{"formula": "MnCr2O4", "sg": "Fd-3m", "xc": "G0W0 from r2SCAN", "minimum spin-conserving direct band gap (r2SCAN+G0W0) [eV]": 3.64, "spin splitting of the conduction band edge (r2SCAN+G0W0) [eV]": 0.00, "fundamental gap from single-shot GW on top of r²SCAN [eV]": 3.64, "spin splitting ΔE_VBM (G₀W₀/r²SCAN) [eV]": 0.17, "observed": "band gap 2.5 eV (single crystal, 10 K, optical conductivity onset from reflectivity)"}